Calculated properties

AgCdBaGe$_2$ (I$\bar{4}$m2) by PBEsol (remark: without LO-TO splitting) => highest Γ-point phonon frequency 209 1/cm
NaLa(CO3)2 (Pmc21) by r²SCAN (remark: without LO-TO splitting) => highest Γ-point phonon frequency 1504 1/cm
C16H6N4O4 (P21), at 3 GPa by PET-OMAD-S+D3(BJ) (machine-learned potential) (remark: without LO-TO splitting) => highest Γ-point phonon frequency 3215 1/cm
MnTi$_4$ (I4/m), constrained to the Ti$_4$Mo lattice by r²SCAN (remark: without LO-TO splitting) => highest Γ-point phonon frequency 270 1/cm
Pt$_2$RhSc (P4/mmm), under uniaxial strain of -2% in the [100] direction by PET-OMat-S (machine-learned potential) (remark: without LO-TO splitting) => highest Γ-point phonon frequency 235 1/cm
LiO$_2$I (C2/c) by MACE-MPA-0 (machine-learned potential) (remark: without LO-TO splitting) => highest Γ-point phonon frequency 532 1/cm
Au$_3$Rb$_9$O$_2$ (P$\bar{3}$m1) by r²SCAN (remark: has imaginary modes; without LO-TO splitting) => highest Γ-point phonon frequency 283 1/cm
TiV$_2$SiC$_4$ (P3m1), under uniaxial strain of +0.75% in the [0001] direction by HSE06 (remark: without LO-TO splitting) => highest Γ-point phonon frequency 764 1/cm
NbSiAs (P4/nmm), constrained to the NbSiSb lattice by optB88-vdW (remark: without LO-TO splitting) => highest Γ-point phonon frequency 310 1/cm
CuHf$_3$ (P4/mmm) by HSE06 (remark: without LO-TO splitting) => highest Γ-point phonon frequency 148 1/cm
CaGeF$_6$ (R$\bar{3}$) by r²SCAN (remark: without LO-TO splitting) => highest Γ-point phonon frequency 649 1/cm
Zn$_2$RhGd$_3$ (P4/mmm) by PET-OMat-S (machine-learned potential) (remark: without LO-TO splitting) => highest Γ-point phonon frequency 127 1/cm
In2N (I41/amd) by PET-OMat-S (machine-learned potential) (remark: without LO-TO splitting) => highest Γ-point phonon frequency 462 1/cm
TaFeCaO$_5$ (C2/c) by r²SCAN+U (remark: without LO-TO splitting) => highest Γ-point phonon frequency 900 1/cm
SrGeIrO$_6$ (P$\bar{3}$1c) by r²SCAN (remark: without LO-TO splitting) => highest Γ-point phonon frequency 732 1/cm
SnCoO$_2$ (P6$_3$/mmc), constrained to the CrSnO$_2$ lattice by HISS (remark: without LO-TO splitting) => highest Γ-point phonon frequency 593 1/cm
SnCu$_2$P$_2$ (I$\bar{4}$2d) by PET-OMAD-S (machine-learned potential) (remark: without LO-TO splitting) => highest Γ-point phonon frequency 363 1/cm
strontium orthogermanate (Ama2) by r²SCAN (remark: without LO-TO splitting) => highest Γ-point phonon frequency 748 1/cm
molybdenum phosphide (P$\bar{6}$m2) by PBEsol (remark: without LO-TO splitting) => highest Γ-point phonon frequency 412 1/cm [experimental value: highest zone-centre phonon = 409 cm⁻¹ (single crystal, Raman at room temperature)]
AgCuCdSiS4 (I-4) by r²SCAN (remark: without LO-TO splitting) => highest Γ-point phonon frequency 497 1/cm
potassium cyanide (Pmmn) by r²SCAN (remark: without LO-TO splitting) => highest Γ-point phonon frequency 2141 1/cm
Cu$_2$Pd$_3$Mg (P$\bar{3}$m1) by PBEsol (remark: without LO-TO splitting) => highest Γ-point phonon frequency 311 1/cm
CaAgFeF6 (P42nm) by r²SCAN+U (remark: without LO-TO splitting) => highest Γ-point phonon frequency 550 1/cm
IrTa (I4$_1$/amd) by PBEsol (remark: without LO-TO splitting) => highest Γ-point phonon frequency 213 1/cm